Simulation summary

C2H3O7PU (P21/c, monoclinic), C 1s core electrons, reference: graphite, in space group 194 by r2SCAN → core-level-to-VBM binding energy difference 284.45 eV, core-electron binding energy shift (ΔCEBE) 0.05 eV, initial-state core-level shift -1.54 eV, screening correction to the initial-state core-level shift 1.58 eV
magnesium telluride (R3m, rhombohedral) by r2SCAN → cell volume per atom 34 Å³ per atom [experiment: MgTe (P63mc): volume 33.00 Å³/atom (diffraction)]
Y-Zn compound YZn5 (P6/mmm, hexagonal) by r2SCAN → Y 4d electron count per atom (filled states) 2.8, centroid of the occupied Y 4d PDOS (EF = 0) -1.84 eV, Zn 3d electron count per atom (filled states) 10, centroid of the occupied Zn 3d PDOS (EF = 0) -7.58 eV
SrTi2O5 (strontium titanium oxide) (Cmcm, orthorhombic) by r2SCAN → electron effective mass for density of states calculations 3.2 m_e, conduction-band effective DOS at 300 K 1.4e+20 cm^-3, spacing of the two lowest CBs 0.00 eV, mh* 1.2 m_e, valence-band density-of-states effective mass 3.7 m_e, effective density of states for holes at T = 300 K 1.8e+20 cm^-3
BaSm2ZnO5 (barium samarium zinc oxide) (Pnma, orthorhombic) by r2SCAN → average phonon frequency of the Ba atoms 90 cm⁻¹, average phonon frequency of the Sm atoms 151 cm⁻¹, average phonon frequency of the Zn atoms 191 cm⁻¹, average phonon frequency of the O atoms 361 cm⁻¹
GaGeTe (R-3m), I on Te's site, in the growth that favours it most by r2SCAN+rVV10 with HSE06 band edges → formation energy ΔEf with the Fermi level at the center of the bandgap 1.29 eV
HfSnTe4 (Cmc21) by r2SCAN+rVV10 → in-plane electron effective mass 0.40 m_e, electron effective mass for density of states calculations 0.83 m_e, conduction-band effective DOS at 300 K 1.9e+19 cm^-3, spacing of the two lowest CBs 0.00 eV, mh* 0.41 m_e, in-plane hole effective mass m*h,∥ 0.35 m_e
ZrNi5Pt6 (Cmmm) by r2SCAN → D(EF) with spin-orbit interaction 0.88 per eV per atom, E_coh (SOC) 5.30 eV per atom
KLi2Sb (potassium lithium antimonide) (Fm-3m, cubic) by r2SCAN → cell volume per atom 23 Å³ per atom
Li5MnBr8 (lithium manganese bromide) (Cmmm, orthorhombic) by r2SCAN+U → maximum spin moment within an atomic sphere 4.04 μ_B
Zr2TiNbN4 (P4mm), (110) surface, 6.7 Å film by r2SCAN → mean nearest-neighbour (NN) spacing 2.131 angstrom, slab thickness between the outermost nuclei 4.724 angstrom, minimum distance between any two atoms 1.987 angstrom
tristrontium tungstate (R-3, rhombohedral), substitutional vanadium on the W site, site 3a at 0 0 0 by r2SCAN with HSE06 band edges (remark: further charges may be stable) → ZPL energy for electron capture by the 0 charge state 3.33 eV, lattice relaxation energy for electron capture by the 0 charge state 1.32 eV, mean energy of the phonons coupled to electron capture by a center of charge 0 53 meV, lower bound on the electron–phonon coupling strength (Huang–Rhys S) for electron capture at defect charge 0 24.7, classical energy barrier to non-radiative electron capture by the defect in charge state 0 0.77 eV, luminescence peak if a centre of charge 0 captures an electron radiatively 2.02 eV
La-Ga-Sn compound La2Ga2Sn (Cmcm, orthorhombic) by r2SCAN → logarithmic volume derivative of the magnetic moment -0.76, bulk modulus B 63.4 GPa
Ba2HoRuO6 (barium holmium ruthenium oxide) (Fm-3m, cubic) by r2SCAN → enthalpy of formation -2.8 eV per atom
ClO2SbV (P21/m, monoclinic) by r2SCAN+U → hole effective mass along the b axis 1.0 m_e, effective mass of holes at 15° to the c-axis 22 m_e, valence-band hole effective mass at an angle of 15° to the reciprocal axis a* 36 m_e
monoclinic cobalt diarsenide(001), top layer As, then As and Co, from the bulk band edges by HSE06 → VBM depth below vacuum 5.1 eV